Simulation summary

r2SCAN+rVV10 with HSE06 band edges predicts that a S self-interstitial in GeS (P2₁/m) (in the growth that favours it most) (remark: The perfect crystal gains by a distortion that a defect or a carrier set off in another calculation, so it is probably unstable at 0 K, and these numbers are for the undistorted form) has a formation energy with Fermi level in mid gap of 1.62 eV.
r²SCAN gives La₂Pd₃Zn₄In (P4̄m2) a width of hyperbolic range of 0.00 eV and a mean interband ε2 from 800 to 2500 nm of 42.
r2SCAN+U predicts that LiNiVO₄ (Imma) has a bulk modulus of 139 GPa.
MS2 predicts that CuAl2-type Mn₂B has a spin moment of Mn of 2.35 μB and a spin moment of B of 0.00 μB.
vdW-DF-cx predicts that Sr3Ag2Zn2P4 (P-3m1) (+2.4% biaxial strain in the (10-10) plane, other dimensions held) has a density of states within about 0.4 eV of the Fermi level of 0.081 states/eV per atom.
r²SCAN gives the (101) surface of Sr2RuO5 (Pnma) (ending in 2 O over Sr, O and Sr2RuO3, from the bulk band edges) a surface electron affinity of 4.03 eV.
r2SCAN shifted to the HSE06 gap predicts that KGdP₂O₇ (C2) has a refractive index at 589 nm (at 27° from c) of 1.59, a refractive index at 589 nm (at 36° from a) of 1.60 and a refractive index at 589 nm (along b) of 1.61.
r²SCAN predicts that Mg₆ZrS₈ (Fm3̄m) has a shear modulus of 46.1 GPa, a Young's modulus of 113 GPa, a Poisson ratio of 0.22, a density of 2.88 g/cm³, a hydrostatic bulk modulus of 68.1 GPa and a universal anisotropy index of 0.02.
HSE06 gives P on N's site next to interstitial F in wurtzite GaN (P63mc) a metastable transition level above valence band (0/-1) of 1.22 eV and a metastable transition level below conduction band (0/-1) of 1.98 eV.
r²SCAN gives Sn-119 Moessbauer spectrometry of La₂Ir₄SnSi₃ (P4̄m2) an isomer shift against CaSnO3 or SnO2 (Sn) of 1.52 mm/s, a quadrupole splitting (Sn) of 0.97 mm/s, a field gradient Vzz (Sn) of -11.7 ×10²¹ V/m² and a field gradient's asymmetry (Sn) of 0.00.
r2SCAN+SOC predicts that AgCd2AlO4 (I-42m) (remark: The undoped crystal's own electrons and holes change the coefficient by 10 μV/K or more up to 10¹⁸ per cm³ at 300 K, up to 10²⁰ at 600 K and up to 10²⁰ at 900 K, and the second set's often at heavier doping and lower temperature too. Those values, of which some even have their sign reversed, hang on the gap, and on giving electrons and holes the same relaxation time. r2SCAN usually makes a gap too narrow. HSE06 gives these bands a gap of 1.34 eV) has a undoped Seebeck coefficient (300 K) of -307 μV/K, a undoped Seebeck coefficient (600 K) of -157 μV/K and a undoped Seebeck coefficient (900 K) of -123 μV/K.
r²SCAN gives PdCu2Au (Pmmn) an interband ε2 (0.5 eV) of 26, an interband ε2 (0.75 eV) of 12, an interband ε2 (1 eV) of 18, an interband ε2 (1.25 eV) of 21, an interband ε2 (1.5 eV) of 20 and an interband ε2 (2 eV) of 14.
HSE06 gives LaGaO₃ (Imma) a calculated least direct gap of 5.30 eV and a calculated band gap with spin-orbit coupling of 5.20 eV. Experiment gives LaGaO3 (Pnma) a band gap of 4.4 eV. Experiment gives LaGaO3 (orthorhombic perovskite, Pnma) a band gap of 4.4 eV.
r2SCAN+rVV10 predicts that KY₄Bi₂Te₃ (R3̄m) has a bulk modulus of 46 GPa.
GGA-PBEsol predicts that NaLiSnO3 (C2) has a shear modulus (Hill average) of 26.39 GPa, a Young's modulus (Hill average) of 69.50 GPa, a highest zone-centre vibration of the computed cell of 677.5 cm⁻¹, a Poisson's ratio (Hill average) of 0.317, a longitudinal speed of sound in a polycrystal of 4.936 km/s and a transverse speed of sound in a polycrystal of 2.556 km/s.
r²SCAN predicts that Y₄Ni₃Pt (Pm) has a reflectance (450 nm) of 55 %, a reflectance (550 nm) of 57 %, a reflectance (633 nm) of 57 % and a reflectance (650 nm) of 57 %.